Simulation summary

formula & symmetry & case & measured & theory & average volume per atom [Å3/atom] \\
\hline
Ba6Sb3IBr2 & C2/m & - & - & r2SCAN+rVV10 & 43 \\
Na2Li2TiS2O2 & C2/m & at 8 GPa & - & r2SCAN & 12 \\
InRhLa$_{2}$ & Pnma & - & - & r2SCAN & 28 \\
Ti$_{4}$C$_{3}$N & R$\bar{3}$m & - & - & r2SCAN & 10 \\
MgScGe$_{2}$ & P4/mmm & - & - & r2SCAN & 18 \\
Al$_{5}$NAs$_{4}$ & R3m & - & - & PBEsol & 20 \\
Ir$_{5}$La$_{2}$Ge$_{4}$ & Fmmm & - & - & r2SCAN & 19 \\
PdIrTi$_{2}$ & P4/mmm & - & - & r2SCAN & 15 \\
Ta$_{2}$EuK$_{2}$O$_{7}$ & I4/mmm & - & - & r2SCAN & 14 \\
NiCoWSi$_{3}$ & Pmm2 & - & - & PET-OMat-S (machine-learned potential) & 14 \\
MnTe$_{2}$ & R$\bar{3}$m & - & MnTe2 (Pa-3): volume 27.89 Å³/atom (diffraction) & r2SCAN+rVV10 & 27 \\
In$_{4}$Au$_{3}$Ba$_{2}$Ge & P$\bar{4}$m2 & - & - & r2SCAN & 26 \\
Hg4SSe3 & Amm2 & - & - & Stillinger-Weber (force field) & 27 \\
Al$_{2}$GaP$_{3}$ & I$\bar{4}$m2 & - & - & MACE-MPA-0+D3(BJ) (machine-learned potential) & 20 \\
MgZn(CN2)2 & I212121 & - & - & r2SCAN+rVV10 & 13 \\
CrBa$_{3}$O$_{5}$ & I4/mcm & - & - & r2SCAN+U & 17 \\